Scandium
Electron affinity: 0.18 eV

Titanium
Electron affinity: 0.076 eV

Vanadium
Electron affinity: 0.53 eV

Chromium
Electron affinity: 0.68 eV